Crystal	Space group	System	Theory	Remark	Result	observed
tetragonal CaFSbZn	P4/nmm	at 300 K	DFT-r2SCAN	-	lattice thermal conductivity along the a axis 2.3 W/mK; κ_lat (b axis) 2.3 W/mK; lattice thermal conductivity κl in the c direction 1.3 W/mK	-
tetragonal AgCuS4TiZn	I-4	-	PET-OMAD-S (machine-learned potential)	-	arithmetic mean of the Voigt and Reuss shear moduli 20.03 GPa; E_VRH 55.32 GPa; stiffness matrix element C11 98.55 GPa; stiffness matrix element C12 71.34 GPa; stiffness matrix element C13 67.55 GPa; stiffness matrix element C33 89.93 GPa	-
rhombohedral CdInPS	R3m	V(Cd), in the growth that favours it most	r2SCAN+rVV10 with HSE06 band edges	-	formation energy (EF = Eg/2) 2.22 eV	-
orthorhombic ScCm2TaO7	Imma	-	DFT-r2SCAN	-	volume per atom 13.3 Å3/atom	-
triclinic Sc(OH)Br2·5H2O	P-1	-	DFT-HSE06	-	computed Eg (direct) 5.58 eV; computed band gap in the presence of spin-orbit coupling 5.50 eV	-
orthorhombic Cr2MoSi6	C222	-	DFT-r2SCAN	-	stiffness matrix element C11 433 GPa; stiffness matrix element C12 75.2 GPa; stiffness matrix element C13 114 GPa; stiffness matrix element C22 444 GPa; stiffness matrix element C23 118 GPa; stiffness matrix element C33 449 GPa	-
monoclinic FeNa4O3	Cc	at 300 K	r2SCAN+U	-	intragrain lattice thermal conductivity along a for a grain size of 100 nm 1.5 W/mK; intragranular κ_lat along the b axis (grain size 100 nm) 1.7 W/mK; phonon thermal conductivity in the c direction inside one 100 nm grain 1.6 W/mK	-
monoclinic O5SbV	Cc	-	DFT-r2SCAN	-	clamped-ion dielectric permittivity ε(∞) 4.42; lowest optical phonon frequency at Γ 50 1/cm; max. Gamma-point phonon frequency (incl. LO/TO splitting) 1071 1/cm; average polar-mode frequency ⟨ω⟩ 175 1/cm	-
tetragonal N4SrTi2Zn	P4mm	-	r2SCAN-L	doubtful: the gap is so narrow that the bands may be inverted	reciprocal of the direction-averaged inverse hole effective mass 0.423 m₀	-
rhombohedral B2CaO6Zr	R-3	valence-band holes	r2SCAN+SOC	-	Seebeck coefficient at 900 K and a carrier concentration of 1e+18 cm⁻³ 832 uV/K; Seebeck coefficient at 900 K and a carrier concentration of 1e+19 cm⁻³ 634 uV/K; Seebeck coefficient at 900 K and a carrier concentration of 1e+20 cm⁻³ 435 uV/K; Seebeck coefficient at 900 K and a carrier concentration of 1e+21 cm⁻³ 238 uV/K	-
La3AgGeS7	P63	-	DFT-r2SCAN	-	clamped-ion dielectric permittivity ε(∞) 6.70; ionic contribution to the dielectric constant 8.78; RI 2.59; birefringence 0.007; reflectivity below the band gap 0.196; electronic polarizability 43.9 Å³ per formula unit	-
10H-I2Pb	-	-	r2SCAN+rVV10	-	computed smallest direct gap including spin–orbit coupling (SOC) 1.72 eV	I2Pb (P-3m1): band gap = 2.55 eV (a direct gap, at about 4 K, from the exciton series)
rhombohedral Cu2Ga2LaY2	R-3m	-	DFT-r2SCAN	metallic, and in good metals electrons carry most of the heat	ratio of bulk modulus to shear modulus 1.76; longitudinal sound velocity 4.24 km/s; shear wave velocity 2.41 km/s; vm 2.68 km/s; Debye temperature θD 281 K; minimum lattice thermal conductivity 0.63 W/mK	-
tetragonal BeCuLiS4Sn	I-4	-	DFT-r2SCAN	-	magnetic moment 0.00 μB per atom	-
monoclinic Co2Ni2V	C2/m	-	DFT-r2SCAN	-	magnetic moment 0.71 μB per atom	-
rhombohedral Al5AsGa3P7	R3m	-	MACE-MPA-0 (machine-learned potential)	without LO-TO splitting	maximum zone-center phonon frequency (no LO-TO splitting) 439 1/cm	-
monoclinic C6H12CaMnO12	C2/c	(10-1)-oriented surface, H (out of 3 H) termination above 2 H (out of 3 H) and C, from the bulk band edges	r2SCAN+U+rVV10	-	VBM depth below vacuum 5.32 eV	-
monoclinic CaO8Sb2Sn	C2/m	-	SevenNet-l3i5+D3(BJ) (machine-learned potential)	-	arithmetic mean of the Voigt and Reuss shear moduli 72.77 GPa; E_VRH 189.6 GPa; isotropic Poisson ratio (VRH) 0.302; polycrystalline longitudinal sound velocity 6.670 km/s; transverse sound velocity vt of the polycrystalline aggregate 3.550 km/s; Debye temperature from elastic constants 506.0 K	-
orthorhombic La5Mg6Y	Cmmm	-	DFT-r2SCAN	metallic, and in good metals electrons carry most of the heat	ratio of bulk modulus to shear modulus 1.70; longitudinal sound velocity 3.88 km/s; shear wave velocity 2.23 km/s; vm 2.48 km/s; Debye temperature θD 235 K; minimum lattice thermal conductivity 0.47 W/mK	-
Ba2Ru3O9(OH)	P212121	-	DFT-r2SCAN	-	energy above hull (E_hull) 0.0 meV per atom; atomisation energy per atom 5.08 eV atom⁻¹; crystal density 5.72 g cm⁻³	-
tetragonal Cu2S4SiSr	I-42m	+3.6% biaxial strain in the (001) plane	DFT-PBEsol	doubtful	direction-averaged optical dielectric constant 7.622; isotropically averaged refractive index n(λ → ∞) 2.761	-
tetragonal In2NNi4Pt2	P4/mmm	(100)-oriented surface, no spin	DFT-r2SCAN	-	E_surf 1.48 J/m²	-
Sc4Ag2MgAl	R-3m	+2.25% uniaxial strain along [11-20]	DFT-r2SCAN	-	computed Eg 0.00 eV	-
CsTl2Bi2Cl9	P-3m1	-	r2SCAN+rVV10	-	hole effective mass in the ab plane 2.3 m₀; hole effective mass along c 0.48 m₀	-